At the r2SCAN level, HfMoCr₄ (#216) shows a modulus of rigidity of 72.1 GPa, an E of 196 GPa, a Poisson's ratio of 0.36, a theoretical density of 9.72 g/cm3, a bulk modulus B of 237 GPa and a Ranganathan–Ostoja-Starzewski anisotropy index of 0.15.
At the r²SCAN+rVV10 level, Ba₇Bi₃O₂ (#139) shows a modulus of rigidity of 19.1 GPa, an E of 49.2 GPa, a Poisson's ratio of 0.28, a theoretical density of 6.44 g/cm3, a bulk modulus B of 37.6 GPa and a Ranganathan–Ostoja-Starzewski anisotropy index of 0.17.
At the r2SCAN level, Y4Ga2O9 (P21/c) shows a modulus of rigidity of 65.7 GPa, an E of 167 GPa, a Poisson's ratio of 0.27, a theoretical density of 5.09 g/cm3, a bulk modulus B of 123 GPa and a Ranganathan–Ostoja-Starzewski anisotropy index of 0.05.
At the r²SCAN+rVV10 level, AgInGa4Te8 (C2) shows a modulus of rigidity of 18.4 GPa, an E of 46.7 GPa, a Poisson's ratio of 0.27, a theoretical density of 5.71 g/cm3, a bulk modulus B of 33.5 GPa and a Ranganathan–Ostoja-Starzewski anisotropy index of 0.88.
According to r2SCAN, Ca₂YBiO₆ (#146) has a modulus of rigidity of 62.4 GPa, an E of 161 GPa, a Poisson's ratio of 0.29, a theoretical density of 5.52 g/cm3, a bulk modulus B of 126 GPa and a Ranganathan–Ostoja-Starzewski anisotropy index of 0.17.
At the r2SCAN level, Zr₂MoSi₂ (#127) shows a modulus of rigidity of 110 GPa, an E of 272 GPa, a Poisson's ratio of 0.24, a theoretical density of 6.49 g/cm3, a bulk modulus B of 171 GPa and a Ranganathan–Ostoja-Starzewski anisotropy index of 0.27.
According to r2SCAN, ZrIrGe (Pnma) has a modulus of rigidity of 97.3 GPa, an E of 251 GPa, a Poisson's ratio of 0.29, a theoretical density of 11.7 g/cm3, a bulk modulus B of 199 GPa and a Ranganathan–Ostoja-Starzewski anisotropy index of 0.07.
According to r2SCAN, In₆IrO₁₂ (#148) has a modulus of rigidity of 63 GPa and an E of 169 GPa.
At the r2SCAN level, Zr₆ZnO (#2) shows a modulus of rigidity of 52 GPa and an E of 135 GPa.
According to r2SCAN, Ba3GaO4F (I4/mcm) has a modulus of rigidity of 39.8 GPa, an E of 103 GPa, a Poisson's ratio of 0.29, a theoretical density of 6.12 g/cm3, a bulk modulus B of 83.0 GPa and a Ranganathan–Ostoja-Starzewski anisotropy index of 0.34.
According to r2SCAN, ScCuGe (#216) has a modulus of rigidity of 64 GPa and an E of 161 GPa.
At the r2SCAN level, CsNdO₂ (#194) shows a modulus of rigidity of 36.7 GPa, an E of 95.0 GPa, a Poisson's ratio of 0.29, a theoretical density of 6.34 g/cm3, a bulk modulus B of 75.0 GPa and a Ranganathan–Ostoja-Starzewski anisotropy index of 1.6. In experiments on CsNdO2 (β-RbScO2 type, P-6m2), the density is 6.28 g/cm³ (powder).
According to r²SCAN+U, rhodonite (manganese metasilicate) (#2) has a modulus of rigidity of 45.3 GPa, an E of 118 GPa, a Poisson's ratio of 0.31, a theoretical density of 3.74 g/cm3, a bulk modulus B of 101 GPa and a Ranganathan–Ostoja-Starzewski anisotropy index of 0.62. In experiments on it, the density is 3.7 g/cm³ (rhodonite, single crystal, natural gem crystal). In experiments on MnSiO3 (clinopyroxene P21/c), the bulk modulus is 102 GPa.
At the r2SCAN level, Sc₆P₂SeS₃ (#12) shows a modulus of rigidity of 64.2 GPa, an E of 158 GPa, a Poisson's ratio of 0.23, a theoretical density of 3.78 g/cm3, a bulk modulus B of 98.0 GPa and a Ranganathan–Ostoja-Starzewski anisotropy index of 0.51.
At the r2SCAN level, C-type promethium sesquioxide shows a modulus of rigidity of 55.0 GPa, an E of 146 GPa, a Poisson's ratio of 0.32, a theoretical density of 6.68 g/cm3, a bulk modulus B of 137 GPa and a Ranganathan–Ostoja-Starzewski anisotropy index of 0.15. In experiments on Pm2O3 (Ia-3), the density is 6.765 g/cm³ (cubic).
At the r2SCAN level, ThSiS (I4/mmm) shows a modulus of rigidity of 67.5 GPa, an E of 167 GPa, a Poisson's ratio of 0.24, a theoretical density of 7.37 g/cm3, a bulk modulus B of 108 GPa and a Ranganathan–Ostoja-Starzewski anisotropy index of 0.03. Experiment gives ThSiS (tetragonal, P4/nmm) a density of 7.42 g/cm³ (powder, calculated from X-ray cell).
According to r2SCAN, copper germanium sulfide (Cu₂GeS₃) (#43) has a modulus of rigidity of 36.6 GPa, an E of 95.7 GPa, a Poisson's ratio of 0.31, a theoretical density of 4.48 g/cm3, a bulk modulus B of 82.1 GPa and a Ranganathan–Ostoja-Starzewski anisotropy index of 0.77. When Cu2GeS3 (tetragonal) is measured, the density is 4.46 g/cm³ (experimental, not X-ray).
At the r2SCAN level, NiAgIn (#63) shows a modulus of rigidity of 34.8 GPa, an E of 94.8 GPa, a Poisson's ratio of 0.36, a theoretical density of 9.72 g/cm3, a bulk modulus B of 111 GPa and a Ranganathan–Ostoja-Starzewski anisotropy index of 0.77.
At the r2SCAN level, Sr₂Ag₂Al (#43) shows a modulus of rigidity of 16 GPa and an E of 43 GPa.
At the r²SCAN+rVV10 level, SrTiSi₂O₇ (#14) shows a modulus of rigidity of 64 GPa and an E of 164 GPa.
At the r2SCAN level, Mo₇Tc (#229) shows a modulus of rigidity of 130 GPa and an E of 338 GPa.
According to r2SCAN, Tb₂RhSi₃ (#194) has a modulus of rigidity of 76.8 GPa, an E of 188 GPa, a Poisson's ratio of 0.22, a theoretical density of 7.32 g/cm3, a bulk modulus B of 108 GPa and a Ranganathan–Ostoja-Starzewski anisotropy index of 0.30.
According to r²SCAN+rVV10, tausonite (strontium titanium oxide) has a modulus of rigidity of 109 GPa and an E of 271 GPa. In experiments on it, the shear modulus is 115 GPa and the Young's modulus is 285 GPa.
According to r2SCAN, manganese monoboride (MnB) (#141) has a modulus of rigidity of 199 GPa and an E of 472 GPa.